Formula & Symmetry & Theory & Result & lab value \\
\hline
Sc-Ru-Al compound ScRuAl5 & P4/mmm & r2SCAN & modulus of elasticity in shear 72.8 GPa; modulus of elasticity 179 GPa; Poisson's ratio 0.23; mass density 3.93 g cm⁻³; bulk modulus (K) 109 GPa; universal elastic anisotropy index 0.29 & - \\
Sr3Cu2Fe2O5Se2 & I4/mmm & r2SCAN & modulus of elasticity in shear 48.6 GPa; modulus of elasticity 125 GPa; Poisson's ratio 0.29; mass density 5.82 g cm⁻³; bulk modulus (K) 95.1 GPa; universal elastic anisotropy index 0.44 & - \\
manganese(IV) oxide (MnO2) & Pa-3 & r2SCAN+U & modulus of elasticity in shear 161 GPa; modulus of elasticity 400 GPa & - \\
L12 FePd3 & - & r2SCAN & modulus of elasticity in shear 73.3 GPa; modulus of elasticity 195 GPa; Poisson's ratio 0.33; mass density 10.8 g cm⁻³; bulk modulus (K) 187 GPa; universal elastic anisotropy index 0.76 & bulk modulus = 188 GPa (atomically ordered cubic (Cu3Au type), single crystal, high-pressure single-crystal neutron diffraction) \\
gallium(III) antimonide (GaSb) & R-3m & r2SCAN+rVV10 & modulus of elasticity in shear 32.7 GPa; modulus of elasticity 81.4 GPa; Poisson's ratio 0.25; mass density 5.55 g cm⁻³; bulk modulus (K) 53.7 GPa; universal elastic anisotropy index 0.42 & GaSb (4-coordinated, F-43m): bulk modulus = 56.1 GPa; GaSb (phase not stated): shear modulus = 34.2 GPa (isotropic average); GaSb (sphalerite, F-43m): Young's modulus = 76 GPa, Poisson's ratio = 0.3, density = 5.619 g/cm³ \\
Sr-Au-Ga compound SrAu6Ga & R-3m & r2SCAN & modulus of elasticity in shear 13.9 GPa; modulus of elasticity 39.8 GPa; Poisson's ratio 0.43; mass density 12.7 g cm⁻³; bulk modulus (K) 90.4 GPa; universal elastic anisotropy index 10 & - \\
Ca-Mg-Pd compound CaMg2Pd2 & P4/mbm & r2SCAN & modulus of elasticity in shear 26.0 GPa; modulus of elasticity 69.3 GPa; Poisson's ratio 0.33; mass density 5.25 g cm⁻³; bulk modulus (K) 68.1 GPa; universal elastic anisotropy index 0.25 & - \\
tantalum niobium boride (TaNbB) & Cmcm & r2SCAN+rVV10 & modulus of elasticity in shear 146 GPa; modulus of elasticity 364 GPa & - \\
Sc-Mg-Ag compound Sc4MgAg3 & Pmmm & r2SCAN & modulus of elasticity in shear 33.6 GPa; modulus of elasticity 88.1 GPa; Poisson's ratio 0.31; mass density 5.32 g cm⁻³; bulk modulus (K) 76.9 GPa; universal elastic anisotropy index 1.3 & - \\
D022 TiAl3 & I4/mmm & r2SCAN & modulus of elasticity in shear 97.5 GPa; modulus of elasticity 228 GPa; Poisson's ratio 0.17; mass density 3.42 g cm⁻³; bulk modulus (K) 116 GPa; universal elastic anisotropy index 0.44 & shear modulus = 93 GPa (tI8, polycrystal, average of single-crystal constants), Young's modulus = 215 GPa, Poisson's ratio = 0.196 (ultrasonic pulse echo), density = 3.35 g/cm³, bulk modulus = 105.6 GPa (tI8, polycrystal, average of single-crystal constants) \\
Fe4RhAu & F-43m & r2SCAN & modulus of elasticity in shear 83.9 GPa; modulus of elasticity 218 GPa; Poisson's ratio 0.30; mass density 11 g cm⁻³; bulk modulus (K) 181 GPa; universal elastic anisotropy index 0.54 & - \\
zinc-blende gallium bismide & - & r2SCAN+rVV10 & modulus of elasticity in shear 24 GPa; modulus of elasticity 61 GPa & - \\
MgSb4Se7 & C2/m & r2SCAN+rVV10 & modulus of elasticity in shear 18.9 GPa; modulus of elasticity 47.4 GPa; Poisson's ratio 0.25; mass density 5.48 g cm⁻³; bulk modulus (K) 28.9 GPa; universal elastic anisotropy index 1.6 & - \\
Ti4C2AsTe & P-6m2 & r2SCAN & modulus of elasticity in shear 104 GPa; modulus of elasticity 257 GPa; Poisson's ratio 0.24; mass density 6.12 g cm⁻³; bulk modulus (K) 164 GPa; universal elastic anisotropy index 0.21 & - \\
GaAlTe3 & Cmc21 & r2SCAN & modulus of elasticity in shear 18 GPa; modulus of elasticity 44 GPa & - \\
strontium magnesium titanium oxide (Sr4MgTi3O12) & Im-3m & r2SCAN & modulus of elasticity in shear 87.2 GPa; modulus of elasticity 220 GPa; Poisson's ratio 0.26; mass density 4.84 g cm⁻³; bulk modulus (K) 156 GPa; universal elastic anisotropy index 0.08 & - \\